[DFT-r2SCAN] CuAu-ordered CuInS2 (P-4m2), at 300 K: a-axis phonon thermal conductivity κ_ph = 9.7 W/(m K), lattice thermal conductivity along the b axis = 9.7 W/(m K), lattice thermal conductivity κ_l in the c direction = 8.4 W/(m K) [experiment: CuInS2 (chalcopyrite, I-42d): thermal conductivity 0.037 W/(cm K)]
[r2SCAN+rVV10] TiAl(101) on TaB(101) (CrB structure): work of separation W_sep = 4.26 J/m^2, work of adhesion (capped at twice the metal surface energy) = 4.09 J/m^2, contact angle (CA) = 0 degrees, interface distance d_int = 1.70 Å
[r2SCAN+rVV10] monoclinic C4H4CoN2O10V4 (P21/m): net magnetic moment μ = 0.2 μ_B/atom
[DFT-r2SCAN] cubic LaAgZn2 (F-43m): mean atoms-in-molecules (AIM) charge on La = 1.34 e, mean atoms-in-molecules (AIM) charge on Ag = -0.70 e, mean atoms-in-molecules (AIM) charge on Zn = -0.32 e
[DFT-r2SCAN] tetragonal MgPdPt4Sb (P4/mmm): ρ_a(300 K) = 10 μΩ·cm, c-axis resistivity at 300 K = 9.8 μΩ·cm
[DFT-r2SCAN] tetragonal CrN (I41md): volume = 8 Å³ per atom [experiment: CrN (Fm-3m): volume 8.92 Å³/atom (diffraction)]
[r2SCAN+rVV10 shifted to the HSE06 gap] triclinic C14H32B2MnO18 (P-1): refractive index along the a axis at 589 nm = 1.47, refractive index at 589 nm nearly normal to the ac plane = 1.68, refractive index n for 589 nm light polarised at 4° to the c axis = 1.73
[r2SCAN with HSE06 band edges] zircon-type LuVO4 (I41/amd), substitutional Si on the vanadium site (remark: further charges may be stable): emission FWHM at 300 K for electron capture in charge state 0 = 0.64 eV
[r2SCAN+U+rVV10] orthorhombic VRe2O9 (Cmc21): calculated smallest direct gap = 2.09 eV, bandgap calculated with spin–orbit coupling (SOC) = 2.04 eV
[DFT-r2SCAN] Np2Se5 (P42/nmc): reflection dip wavelength λ_dip = 520 nm, dip reflectance = 24 %
[DFT-r2SCAN] monoclinic Y6P3TeS2 (C2/m): electric field gradient V_zz at Te = 2.25 ×10²¹ V/m², η_Q(Te) = 0.08, electric field gradient V_zz at S = -0.40 ×10²¹ V/m², η_Q(S) = 0.36, abs(C_Q) for S = 0.667 MHz, highest S NQR frequency = 0.341 MHz
[r2SCANh] triclinic Ca8Ge7SiO24 (P-1): volume = 10 Å³ per atom